Computed values

When Mg$_{2}$Ru$_{2}$Ge (space group P4/mbm) is calculated with r²SCAN, the width of the hyperbolic range of photon energy is 0.25 eV, the chroma C* is 14, the lightness L* is 78, the redness a* is 1, the yellowness b* is 14 and the least plasma energy over polarisations is 2.99 eV.
We ran GGA-PBEsol on NbS (space group P$\bar{6}$m2) and found that its ratio of the highest to the lowest resistivity by direction is 1.79, its phonon-limited resistivity at 300 K along the best direction is 11.29 μΩ cm and its resistivity at 300 K of a square wire 8 nm wide is 16.9 μΩ cm.
We ran PBE+D3(BJ) on a sheet of WMoTe4 (space group Pmn21) (2 layers) and found that its cleavage energy is 0.60 J/m2.
When LiBa2Mg3 (space group P63/mmc) is calculated with r²SCAN, the density is 2.88 g/cm³, the energy above competing phases is 12 meV/atom, the cohesive energy is 1.86 eV/atom and the states at Fermi level is 0.90 per eV per atom.
When KAlSiS$_{4}$ (space group P4/nbm) is calculated with r²SCAN, the density is 2.03 g/cm³ and the cohesive energy is 4.22 eV/atom.
When AlGeTe (space group P$\bar{3}$m1) is calculated with r2SCAN+rVV10, the density is 4.48 g/cm³, the energy above competing phases is -35 meV/atom and the cohesive energy is 3.77 eV/atom.
We ran r2SCAN+U+rVV10 on CdMn$_{2}$Br$_{6}$ (space group P$\bar{3}$1m) and found that its exfoliation energy is 12.4 meV/Å².
When hexagonal PtSn (ε_[0001] = -1.5%, uniaxial) is calculated with LAK, the density of states within about 0.2 eV of the Fermi level is 0.334 states/eV per atom and the mean Fermi velocity is 10.95 10⁵ m/s.
We ran r²SCAN on As$_{3}$PS$_{6}$ (space group P1) and found that its electronic permittivity is 6.28.
We ran r2SCAN+U+rVV10 on monoclinic MnKO₂ (space group C2/m) and found that its net moment is 0.00 μB/atom.
We ran PBEsol, fully quasi-harmonic on NaTlBi$_{2}$ (space group P4/mmm) and found that its mean linear thermal expansion at 300 K in the full quasi-harmonic approximation by PBEsol is 41.9 10⁻⁶/K.
When Mn$_{5}$FeSi$_{2}$ (space group P4/mmm) is calculated with r²SCAN, the density is 6.72 g/cm³, the cohesive energy is 3.99 eV/atom and the states at Fermi level is 0.65 per eV per atom.
When CsYMgTeSe$_{2}$ (space group Cmcm) is calculated with HSE06, on r2SCAN+rVV10's cells, the HSE06 gap's slope with pressure is -71.9 meV per GPa and the slope of the HSE06 band gap with the logarithm of the volume is 1.51 eV.
When BaSn(PO$_{4}$)$_{2}$ (space group R$\bar{3}$) is calculated with PBEsol, at 300 K with vibrations, the volume at 300 K with vibrations by PBEsol is 13.25 Å³ per atom. In the lab, BaSn(PO4)2 (C2/m) shows a volume of 14.13 Å³/atom (293 K, diffraction).
When InSbF$_{6}$ (space group R$\bar{3}$) is calculated with a symmetry test for piezoelectricity, the size of the longitudinal piezoelectric coefficient d along c is 0.0 pC/N, the largest coupling k² of a plate's longitudinal thickness vibration is 0.0 %, the largest longitudinal piezoelectric strain coefficient d is 0.0 pC/N, the largest longitudinal piezoelectric stress coefficient e is 0.00 C/m², the largest longitudinal piezoelectric voltage coefficient g is 0 mV m/N and the hydrostatic piezoelectric coefficient is 0.0 pC/N.
When KLiTe (space group P-6m2) (carriers: holes) is calculated with a model fitted to full electron-phonon transport (PBEsol, on bands fitted to HSE06's, with spin-orbit coupling), the best power factor with holes, as a mean over directions, by a model fitted to full matrix elements is 2.9 μW/(cm K²).